Experimentally, LiClO4 (Pnma) has a formation enthalpy of -381 kJ/mol, or -0.6581 eV/atom (298.15 K, evaluated thermochemical table). With r2SCAN+rVV10, we obtain for orthorhombic lithium perchlorate (LiClO4) (Pmn21) a formation energy from the elements of -0.69 eV atom⁻¹.
With r²SCAN, we obtain for Ru4AlSi3 (R3) a formation energy from the elements of -0.66 eV atom⁻¹.
With GGA-PBE, we obtain for monoclinic TaMnCo2As2 (P21/m) a formation energy from the elements of -0.32 eV atom⁻¹.
With r²SCAN, we obtain for monoclinic LiBeN (P21/c) a formation energy from the elements of -0.89 eV atom⁻¹.
With r2SCAN+rVV10, we obtain for tetragonal GaThTe (P4/nmm) a formation energy from the elements of -0.92 eV atom⁻¹.
With GGA-PBE, we obtain for tetragonal niobium dioxide bromide (NbO2Br) (P4/mmm) a formation energy from the elements of -2.02 eV atom⁻¹.
Calculations on tetragonal CaAu2Ge2 (I4/mmm) with r²SCAN yield a formation energy from the elements of -0.46 eV atom⁻¹.
With rev-vdW-DF2, we obtain for sudovikovite (platinum diselenide) a formation energy from the elements of -0.38 eV atom⁻¹.
Experiment gives KAlH4 (Pnma) a formation enthalpy of -183.7 kJ/mol, or -0.3173 eV/atom (single crystal, 298 K). Calculations on tetragonal potassium aluminum hydride (KAlH4) (I41/a) with r2SCAN+rVV10 yield a formation energy from the elements of -0.28 eV atom⁻¹.
With r²SCAN, we obtain for BaPdAs2 (Cmcm) a formation energy from the elements of -0.91 eV atom⁻¹.
Calculations on monoclinic Lu(OH)2Cl (P21/m) with r2SCAN+rVV10 yield a formation energy from the elements of -2.32 eV atom⁻¹.
Calculations on rhombohedral TlBS2 (R-3c) with r2SCAN+rVV10 yield a formation energy from the elements of -0.53 eV atom⁻¹.
Calculations on rhombohedral Lu3O2NSe (R3m) with r²SCAN yield a formation energy from the elements of -2.88 eV atom⁻¹.
With r2SCAN+rVV10, we obtain for tetragonal LaThTe (I4/mmm) a formation energy from the elements of -1.07 eV atom⁻¹.
With GGA-PBE, we obtain for tetragonal BaNdMo2O6 (P4/mmm) (no spin) a formation energy from the elements of -2.31 eV atom⁻¹.
With r2SCAN+rVV10, we obtain for cubic LuAuPb (F-43m) a formation energy from the elements of -0.71 eV atom⁻¹.